## SnGa<sub>2</sub>In<sub>6</sub>Ni<sub>9</sub> in P6/mmm, No. 191
r2SCAN meta-GGA results
total magnetic moment per atom: 0.0 μB per atom

## Sn<sub>2</sub>MgF<sub>9</sub> in P-1, No. 2
r2SCAN meta-GGA results
total magnetic moment per atom: 0.0 μB per atom

## Ag2AuF8 in C2/m
r2SCAN meta-GGA results
total magnetic moment per atom: 0.0 μB per atom

## Al<sub>3</sub>Hf<sub>3</sub>N in Fd-3m, No. 227
r2SCAN meta-GGA results
total magnetic moment per atom: 0.0 μB per atom

## Gd211 in Pnma, No. 62
RPBE results
remark: in its own antiferromagnetic order
total magnetic moment per atom: 0.0 μB per atom

## Y<sub>8</sub>Ge<sub>5</sub>Te in I-4, No. 82
r2SCAN meta-GGA results
total magnetic moment per atom: 0.1 μB per atom

## WSnO<sub>5</sub> in P1, No. 1
r²SCAN+rVV10 results
total magnetic moment per atom: 0.0 μB per atom

## PtNi in Cmm2, No. 35
r2SCAN meta-GGA results
total magnetic moment per atom: 0.6 μB per atom
lab value: Ni0.5Pt0.5 (alloy, Fm-3m): saturation moment per atom 0.22 μB (average moment per atom)

## Ta<sub>55</sub>Sb<sub>8</sub>Se<sub>10</sub> in I4/mmm, No. 139
r2SCAN meta-GGA results
total magnetic moment per atom: 0.0 μB per atom

## V3(P2O7)2 in P21/c
r²SCAN+U results
total magnetic moment per atom: 0.0 μB per atom

## CrNa<sub>6</sub>H<sub>8</sub> in Fm-3m, No. 225
r2SCAN meta-GGA results
total magnetic moment per atom: 0.3 μB per atom

## Bi8Cd16TaSb7O48 in R3
r²SCANh results
total magnetic moment per atom: 0.0 μB per atom

## In<sub>2</sub>CoCuSe<sub>5</sub> in P1, No. 1
r²SCAN+rVV10 results
remark: the magnetic order is undecided
total magnetic moment per atom: 0.0 μB per atom

## DySbTe in P4/nmm
r2SCAN meta-GGA results
remark: 4f moments left out
total magnetic moment per atom: 0.0 μB per atom

## Nb3CrC4 in Pm-3m
GGA-PBEsol results
total magnetic moment per atom: 0.2 μB per atom

## Rh<sub>2</sub>NpGe<sub>2</sub> in I4/mmm, No. 139, +4.5% uniaxial strain along [001]
DFT-LDA results
total magnetic moment per atom: 0.8 μB per atom

## eta-uranyl oxide
r2SCAN meta-GGA results
total magnetic moment per atom: 0.0 μB per atom

## V<sub>2</sub>Mg<sub>5</sub>Cu<sub>2</sub>O<sub>12</sub> in C2/m, No. 12
HSE06 hybrid DFT results
total magnetic moment per atom: 0.0 μB per atom

## BeGeP<sub>2</sub> in Pmma, No. 51
r2SCAN meta-GGA results
total magnetic moment per atom: 0.0 μB per atom

## Al<sub>9</sub>P in P4/m, No. 83
r2SCAN meta-GGA results
total magnetic moment per atom: 0.0 μB per atom

## LiFe2SbO6 in Cmc21
r²SCAN+U results
total magnetic moment per atom: 0.0 μB per atom

## Ta<sub>7</sub>Cu<sub>3</sub>O<sub>19</sub> in P2<sub>1</sub>/m, No. 11
r²SCAN+U results
total magnetic moment per atom: 0.0 μB per atom

## SnRuFeHf in F-43m, No. 216
r2SCAN meta-GGA results
total magnetic moment per atom: 0.0 μB per atom

## Mn2SiO4 in I4/mmm
r2SCAN meta-GGA results
total magnetic moment per atom: 0.0 μB per atom

## Ni<sub>2</sub>UGe<sub>2</sub> in I4/mmm, No. 139, +2% biaxial strain in the (100) plane
SCAN+rVV10 results
total magnetic moment per atom: 0.0 μB per atom

## CdIn4As4Se in R3m
r²SCAN+rVV10 results
total magnetic moment per atom: 0.0 μB per atom

## Sn<sub>13</sub>O<sub>10</sub>F<sub>6</sub> in C2/c, No. 15
r2SCAN meta-GGA results
total magnetic moment per atom: 0.0 μB per atom

## Ga<sub>3</sub>Fe<sub>7</sub> in C2/m, No. 12
GGA-PBEsol results
total magnetic moment per atom: 1.5 μB per atom

## half-Heusler LiZnAs in F-43m
r2SCAN meta-GGA results
total magnetic moment per atom: 0.0 μB per atom

## CrAlMnO<sub>4</sub> spinel in Imma, No. 74
r²SCAN+U results
total magnetic moment per atom: 0.3 μB per atom
lab value: CrAlMnO4 (spinel, Fd-3m): saturation moment per atom 0.179 μB (0 K)

## manganese diselenide in R-3m, No. 166
rev-vdW-DF2 results
total magnetic moment per atom: 0.9 μB per atom
lab value: MnSe2 (P-3m1): saturation moment per atom 1.3 μB (monolayer, film, approximate, MBE-grown on GaSe-seeded GaAs)

## VHgSeS in R3m, No. 160
r²SCAN+rVV10 results
total magnetic moment per atom: 0.2 μB per atom